Simulation summary

[DFT (r2SCAN)] MnAu6Zn2 (C2/c, #15): net moment = 0.00 μB per atom
[DFT (PBEsol)] Mg3Y3AgCuZn (P3, #143), point defect Al_Zn, site fraction 1/6: density of states within about 0.4 eV of the Fermi level = 0.838 states/eV per atom
[r2SCAN0] layered LiCoO2 (R-3m): isotropic shear modulus = 116 GPa, isotropic Young's modulus = 285 GPa, isotropic Poisson's ratio = 0.233, elastic constant C11 = 453 GPa, elastic constant C12 = 114 GPa, elastic constant C13 = 66.1 GPa [experiment: shear modulus = 80 GPa (pulse-echo ultrasound), Young's modulus = 191 GPa (nanoindentation), Poisson's ratio = 0.24 (pulse-echo ultrasound)]
[DFT (r2SCAN)] Hf3Au2In3 (P-62m, #189): electrons per atom (filled shells, Hf 5d) = 3.1, band centre from the Fermi level (filled shells, Hf 5d) = -2.42 eV, electrons per atom (filled shells, Au 5d) = 9.4, band centre from the Fermi level (filled shells, Au 5d) = -5.69 eV, electrons per atom (filled shells, In 5s) = 1.1, band centre from the Fermi level (filled shells, In 5s) = -6.05 eV
[DFT (r2SCAN)] low-cristobalite aluminum orthophosphate (C2221, #20): gap slope with pressure = 150 meV/GPa, theoretical gap slope with log volume = -1.80 eV, theoretical least direct gap slope with log volume = -1.80 eV, hydrostatic bulk modulus = 12.0 GPa [experiment: AlPO4 (berlinite, P3121): bulk modulus = 29.3 GPa (298 K, adiabatic, constant electric field)]
[PBEsol+DMFT] CoSnBiSb (Pm, #6): largest lasting moment of a d shell in the paramagnet = 0.816 μB, largest instantaneous moment of a d shell = 1.545 μB, mass enhancement of the quasiparticles = 1.988
[r2SCAN+rVV10] amorphous HfSrAlOxNy (Hf:Sr:Al = 75:19:6, O:N = 72:28) (remark: a learned potential made the glass): density = 8.25 g/cm³
[HSE06+SOC] BaSrZnAs2 (Cmc21, #36), positive charge carriers (holes): Seebeck coefficient at 600 K (doping 1e+18 per cm³) = 538 μV/K, Seebeck coefficient at 600 K (doping 1e+19 per cm³) = 344 μV/K, Seebeck coefficient at 600 K (doping 1e+20 per cm³) = 178 μV/K, Seebeck coefficient at 600 K (doping 1e+21 per cm³) = 65 μV/K